Computed values

formula; space group; case; method; remark; result; experiment
Hf4AlN2; Cmcm; -; r²SCAN; -; "elastic constant (C44) 83.3 GPa; elastic constant (C55) 138 GPa; elastic constant (C66) 163 GPa"; -
GaCuO2; #33; -2.4% biaxial strain in the (010) plane; PBEsol; doubtful: the gap is so narrow that the bands may be crossed or inverted; theoretical band gap 0.10 eV; GaCuO2 (Pna21): optical gap = 1.47 eV (at an unstated temperature, by diffuse reflectance, on a powder)